Calculated properties

Within r²SCAN+rVV10, C5H8O4 (C2/c) is found to have a distance to the convex hull of 118 meV per atom, a cohesive energy of 4.67 eV per atom and a D_calc of 1.60 g/cc. Within DFT-r2SCAN, Ca4TaN4 (P-1) is found to have a pressure derivative of the band gap of 16.1 meV/GPa, a theoretical change in band gap per unit volumetric strain of -1.47 eV, a theoretical aV (lowest direct gap) of 1.35 eV, a logarithmic volume derivative of the magnetic moment of -0.03 and a K of 91.1 GPa. Within DFT-r2SCAN, Cd8Te7Se (F-43m) is found to have a fixed-lattice dE_CBM/dT at 300 K of -0.10 meV/K, a fixed-lattice zero-point renormalisation of the conduction band edge of -16 meV and a CBM renormalization at 300 K without thermal expansion of -41 meV. CuGa8 (I4/mmm) was studied in DFT-r2SCAN, where its dNN(Ga–Ga) equals 2.75 Å and its nearest-neighbour Cu–Ga distance equals 2.80 Å. Ba_Sn in Ba4Sn3O10 (I4/mmm) (on the 2a site, fractional coordinates 0, 0, 0) was studied in r²SCAN with HSE06 band edges, where its unpaired electron number in the q = -1 state equals 1 and its unpaired electron number in the q = -2 state equals 0.00. Within DFT-r2SCAN, Mn3NP (Cmcm) (in the ferromagnetic phase) is found to have a near-Fermi-level density of states (DOS, window half-width ≈ 0.4 eV) of 0.572 states/eV per atom, a DOS spin polarization near EF of 12.02 % and a max. atomic spin moment ms of 2.836 μB. Within DFT-r2SCAN, Rb4CuSi2O7 (P-1) (for T = 300 K) is found to have a wavenumber below which modes carry 50% of the heat in a polycrystal with 100 nm grains of 69 cm⁻¹ and a wavenumber below which modes carry 90% of the heat in a polycrystal with 100 nm grains of 463 cm⁻¹. Within DFT-HSE06, LaYAuGe (Amm2) (in the LaYRhGe lattice) is found to have a theoretical energy band gap of 0.0 eV. La2Pd6SiB (R-3m) was studied in DFT-r2SCAN, where its ħω_p (intraband, unscreened) equals 2.97 eV, its lowest of the three principal unscreened plasma energies equals 2.52 eV, its position of the lowest plasmon resonance equals 11.19 eV, its total solar absorptance of an opaque surface equals 46 %, its visible light transmittance of a 10 nm film equals 30 % and its width of the photon-energy range with hyperbolic dispersion equals 0.00 eV. SrAuBi (R3m) was studied in PET-MAD-S 1.6 (machine-learned potential), where its cell volume per atom equals 31 Å^3/atom. In experiments on SrAuBi (P63/mmc), the volume is 28.80 Å³/atom (diffraction). β-NaFeO2 was studied in BEEF-vdW, where its spin contribution to the Fe magnetic moment equals 3.35 μB. As measured, it has an ordered moment of 4.2 μB (β, for Fe, 290 K). Within DFT-HSE06, TaTcIrAl (P4/nmm) (remark: doubtful: it includes the strain energy of another functional's geometry) is found to have a total-energy difference E − E(ordered F-43m) of 62.27 meV per atom.